First-principles data

crystal  symmetry  case  functional  result  measured
Al2CaGe2  P-3m1  -  phonons alone in PBEsol, at 300 K  electron mean free path at 300 K 13.7 nm  -
Bi2WO6  Aea2  -  HSE06  theoretical electronic band gap 3.31 eV  -
barium monochloride (BaCl)  Fm-3m  -  PBE  mass density 4.42 g/cm³; cohesive energy of the solid 3.46 eV/atom; Fermi-level density of states 0.69 per eV per atom  -
BiAu2  Fd-3m  under an applied pressure of 6 GPa  PET-OMAD-S (machine-learned potential)  volume per atom 19.9 Å³ per atom  BiAu2 (Fd-3m) at ambient pressure: volume = 20.87 Å³/atom (diffraction)
antiperovskite Ca3PbO  Pm-3m  -  PBE  a 4.873 Å; mass density 4.929 g/cm³; average nearest-neighbor distance 2.638 Å; average distance from Pb to its 12 nearest neighbors 3.445 Å  a = 4.85 Å (single crystal, 295 K, single-crystal X-ray diffraction)
Bi3SbSTe5  P1  -  HSE06+D3(BJ)  theoretical maximum bandgap in the neighbourhood of the Fermi energy 0.487 eV; theoretical highest occupied to lowest unoccupied eigenvalue gap 0.487 eV  -
Na4BrCl3  Pm-3m  -  PET-OMAD-S (machine-learned potential)  incompressibility 24 GPa  -
GdRh2P2  P4/nmm  -  r2SCAN  volume per atom 16.1 Å³ per atom  -
FeMnCsTe3  C2221  -  r2SCAN+rVV10  mass density 5.08 g/cm³; cohesive energy of the solid 3.42 eV/atom  -
FeVB  P-62m  -  PBE  volume per atom 9.5 Å³ per atom  -
Ba5Ta4S15  P63/mmc  -  HSEsol  theoretical band gap with SOC 0.67 eV; mass density 5.53 g/cm³; decomposition energy (negative if stable) 10 meV per atom  -
ZnHgSeSO8  Pm  -  PBEsol  theoretical maximum bandgap in the neighbourhood of the Fermi energy 1.734 eV; theoretical highest occupied to lowest unoccupied eigenvalue gap 1.734 eV  -
2H-LiNbS2  P63/mmc  temperature: 300, bands: hse06, carriers: holes, doping: 19  derived from HSE06 and from r2SCAN's bands fitted to HSE06's (with spin-orbit coupling)  theoretical band gap with SOC 1.14 eV  -
MgGeO3  R32  -  PBE  G_Hill 96.51 GPa; Hill-averaged Young's modulus 243.7 GPa; second-order elastic constant C11 303.1 GPa; second-order elastic constant C12 120.9 GPa; second-order elastic constant C13 89.05 GPa  -
SnPbNa  P-6m2  -  r2SCAN  mass density 6.86 g/cm³; decomposition energy (negative if stable) 42 meV per atom; cohesive energy of the solid 2.54 eV/atom; Fermi-level density of states 0.33 per eV per atom  -
Cs2KAgO2  Pnnm  -  HSE06  theoretical electronic band gap 3.11 eV  -
Pt3Ca4  P4/mmm  -  r2SCAN  mass density 7.39 g/cm³; decomposition energy (negative if stable) 57 meV per atom; cohesive energy of the solid 4.50 eV/atom; Fermi-level density of states 0.32 per eV per atom  -
AlSrSiH  P3m1  -  r2SCAN  volume per atom 19.1 Å³ per atom  -
ordered InSe0.875S0.125  P3m1  +0.75% shear deformation between [11-20] and [0001]  PBE+D3(BJ)  theoretical electronic band gap 0.32 eV  -
YAs2O4Cl  P2/c  -  HSE06  theoretical electronic band gap 4.29 eV  -
Mo2TaTi  P4mm  -  EAM (force field)  incompressibility 199 GPa  -
TiIrSi  Pnma  -  PBE  volume per atom 14.7 Å³ per atom  -
KNi2As2  I4/mmm  -  PBEsol  volume per atom 19.2 Å³ per atom  -
YCsTe2  R-3m  -  LDA  ε(0) 13.4  -